Calculated properties

| crystal | space group | case | theory | result | experimental value |
|---|---|---|---|---|---|
| cubic EuF₂ | - | - | r2SCAN | average volume per atom 16.3 A^3/atom | volume 16.23 Å³/atom (diffraction) |
| tetragonal Sr₂PtAu₃Sn₄ | P-4m2 | - | r2SCAN | ε1 at 633 nm -6.3; Im(ε) at 633 nm 15 | - |
| LaY2Cu2Al7 | R-3m | - | r2SCAN | room-temperature resistivity 24.0 uOhm cm | - |
| monoclinic Nb₂NiSi₂ | C2/m | (20-1)-oriented surface, spin polarization neglected | r2SCAN | work function φ 4.51 eV | - |
| triclinic Hf₇TiO₁₆ | P-1 | temp. 600 K | r2SCAN | 100 × F_cubic/F_harmonic at classical thermal displacements 17; percent of heat-carrying phonon scattering due to four-phonon processes 9 | - |
| trigonal SrRuSbO₆ | P312 | - | r2SCAN | mean Sr on-site force constant 94 N/m; mean Ru on-site force constant 599 N/m; mean Sb on-site force constant 548 N/m; mean O on-site force constant 221 N/m | - |
| NaCe2Br6 | P-31m | - | r2SCAN+U | spontaneous magnetization 0.11 T | - |
| Na3CaEu2BiSb2 | Amm2 | - | r2SCAN+rVV10 | energy offset ΔE to the next same-spin valence band 0.02 eV | - |
| rhombohedral SrPbU₂O₈ | R-3m | - | r2SCAN | electron effective mass 4.10 m_e | - |
| orthorhombic RbTlCu₂Se₂ | Cmcm | - | r2SCAN+rVV10 | electric field gradient Vzz at Rb 2.80 ×10²¹ V/m²; ηQ(Rb) 0.53; unsigned quadrupole coupling constant (QCC) of Rb 9.03 MHz; position of the highest-frequency peak in the rubidium NQR spectrum 4.72 MHz; electric field gradient Vzz at Tl 10.1 ×10²¹ V/m²; ηQ(Tl) 0.83 | - |
| monoclinic Na₂ScTiS₄ | P2/m | - | r2SCAN | E_hull 17 meV per atom; atomization energy per atom 4.63 eV atom⁻¹; mass density 2.86 g/cc | - |
| hexagonal CaLiP | P6₃/mmc | - | r2SCAN | average volume per atom 19.2 A^3/atom | - |